First-principles data

KBaCoF6 (F-43m, cubic) | Boltzmann equation in r2SCAN+U | lattice thermal conductivity anisotropy κ_max/κ_min at 300 K (r2SCAN+U, BTE): 1.00
fluorite-type CoSi2 (Fm-3m, cubic), +1.5% uniaxial strain along [001] | r2SCAN | frequency of the lowest Γ-point optical mode (negative values denote imaginary frequencies): 323.2 cm^-1 | 300 K lattice-scattering resistivity in the basal plane: 9.273 μΩ cm | e-ph resistivity at 300 K (I ∥ c): 8.825 μΩ cm | electron-phonon mass enhancement parameter λ: 0.390 | electron mean free path λ (300 K): 10.90 nm [experiment: unstrained CoSi2 (Fm-3m): resistivity 15 μΩ cm (single crystal, 298 K, high residual resistivity from defects); unstrained CoSi2 (fluorite, Fm-3m): resistivity 15 μΩ cm (298 K, approximate)]
LaScAs2 (P4/mmm, tetragonal) | PET-OMAD-S (machine-learned potential) | isotropic shear modulus μ (Hill approximation): 28.37 GPa | aggregate Young's modulus Y (VRH): 74.14 GPa | maximum zone-centre vibrational frequency of the computational cell: 204.3 cm^-1 | alloy formation enthalpy from the Fm-3m parent compounds ScAs and LaAs: 146.4 meV atom⁻¹ | polycrystalline Poisson's ratio ν (Hill average): 0.307 | longitudinal sound speed in the polycrystalline material: 4.279 km s⁻¹
RbCeNi2As2 (P-3m1, trigonal) | r2SCAN | magnetization M: 0.00 μ_B/atom
KO4I (I41/a) | PBE | a: 5.889 Å [experiment: a = 5.734, c = 12.655 Å (tetragonal)]
tetragonal BaMoO4 | r2SCAN | m*_DOS,e: 4.61 m_e | electron effective mass in the lightest direction: 2.29 m_e | electron effective mass in the heaviest direction: 22.84 m_e | vertical energy gap from the conduction band edge to the next band up: 0.16 eV | DOS effective mass md* for holes: 9.27 m_e | smallest principal effective mass of holes: 3.54 m_e
WMoGe2Si2 (P4mm, tetragonal) | MACE-MPA-0 (machine-learned potential) | formation energy per atom: -0.22 eV per atom
YMgAl (P-62m, hexagonal) | r2SCAN | theoretical bandgap: 0.00 eV
CsS (Immm, orthorhombic) | r2SCAN | density ρ: 3.18 g/cm^3 | energy above the convex hull of competing phases: -55 meV atom⁻¹ | crystal binding energy relative to isolated atoms: 2.95 eV per atom [experiment: density 3.83 g/cm³]
KZnAs (P-6m2) | r2SCAN | cell volume per atom: 26.4 Å³/atom [experiment: KZnAs (P63/mmc): volume 26.43 Å³/atom (diffraction)]
Y2BeMoO7 (Cm) | r2SCAN | density ρ: 4.36 g/cm^3 | energy above the convex hull of competing phases: 196 meV atom⁻¹ | crystal binding energy relative to isolated atoms: 6.39 eV per atom
Na2W2O7 (C2, monoclinic) | r2SCAN+U | formation energy per atom: -2.23 eV per atom [experiment: Na2W2O7 (Cmce): formation enthalpy -2.341 eV/atom]
BiTaOF6 (P2_1, monoclinic) | HSE06, on the structure from r2SCAN | ion-clamped dielectric constant from the HSE06 hybrid functional: 2.62
LaHg (R-3m, rhombohedral) | LDA | DOS within ~0.4 eV of EF: 1.100 states/eV per atom
K2PtP2 (Cmcm, orthorhombic) | r2SCAN | density ρ: 4.37 g/cm^3 | crystal binding energy relative to isolated atoms: 3.22 eV per atom | density of states at the Fermi level: 0.66 per eV per atom
VMnOsGe (F-43m, cubic) | r2SCAN | density ρ: 11.19 g/cm^3 | energy above the convex hull of competing phases: 31 meV atom⁻¹ | crystal binding energy relative to isolated atoms: 5.20 eV per atom | density of states at the Fermi level: 0.64 per eV per atom
NaMg2InTe4 (Pmn2_1, orthorhombic) | r2SCAN+rVV10 | theoretical bandgap: 2.36 eV
ScAlN2 (R3m, rhombohedral) | PET-OMat-S (machine-learned potential) | cell volume per atom: 12.7 Å³/atom
La2Os2I (P-6m2), face: (0 0 1) | r2SCAN | area-weighted mean surface energy from the Wulff construction: 0.66 J m-2 | largest {hkl} Wulff area fraction: 43 % | flatness of the equilibrium crystal shape: 2.6 | crystal elongation from the Wulff construction: 1 | equilibrium crystal shape (ECS) sphericity Ψ: 0.81 | relative area of the {0001} form in the equilibrium morphology: 43 %
KScO2 (R-3m, rhombohedral) | HSE06 | theoretical minimum vertical gap between the valence and conduction bands: 5.89 eV
Nb2TeO7 (P2_1/c, monoclinic) | r2SCAN | electronic dielectric constant: 5.48
1T-LiTiS2 (P-3m1, trigonal) | vdW-DF3-opt2 | density ρ: 3.19 g/cm^3 | energy above the convex hull of competing phases: -36 meV atom⁻¹ | density of states at the Fermi level: 0.53 per eV per atom
TaNbN2 (P-6m2, hexagonal) | PBEsol | DOS within ~0.4 eV of EF: 0.193 states/eV per atom
CaZn2 (Imma) | r2SCAN | formation energy per atom: -0.32 eV per atom [experiment: formation enthalpy -22.5 kcal/mol, or -0.325 eV/atom (298 K)]